First-principles data

| Compound | Space group | Case | measured | Theory | Calculated band gap [eV] |
|---|---|---|---|---|---|
| Y2MgCo4Zn | Pmm2 | - | - | r2SCAN meta-GGA | 0.00 |
| rhombohedral Hf2 P1 Te2 | R-3m, rhombohedral | - | - | HSE06+D3 | 0.00 |
| ZrTi3N4 | Pm-3m | - | - | r2SCAN meta-GGA | 0.00 |
| orthorhombic Cu1 O3 Si1 | Pnma, orthorhombic | - | Cu1 O3 Si1 (dehydrated dioptase, R-3): band gap 3.52 eV (powder, 300 K, UV-VIS reflectance) | r2SCAN meta-GGA | 1.59 |
| orthorhombic intermetallic Rb3AuSn4 | Imm2, orthorhombic | - | - | HSE06 hybrid DFT | 0.70 |
| AlOF | Cmcm | - | - | HSE06+D3 | 7.61 |
| tetragonal KMgSb (potassium magnesium antimonide) | P4/nmm, tetragonal | - | - | HSE06 hybrid DFT | 1.87 |
| tetragonal AlTaO4 (aluminum tantalum oxide) | P-4m2, tetragonal | at 1.5 GPa | - | GW (G₀W₀@LDA) | 4.95 |
| trigonal In2AlSb3 (indium aluminum antimonide) | P3m1, trigonal | - | - | GLLB-SC | 0.65 |
| tetragonal F2 H7 Li3 Sr3 | P4/mmm, tetragonal | - | - | r2SCAN meta-GGA | 2.91 |
| rhombohedral Cs3In2Cl9 (cesium indium chloride) | R-3c, rhombohedral | - | - | r²SCAN+rVV10 | 4.10 |
| sphalerite-type CdTe | - | (001) in-plane biaxial strain of +1.5% | unstrained CdTe (zinc blende, F-43m): band gap 1.5 eV | HSE06@PBE | 1.32 |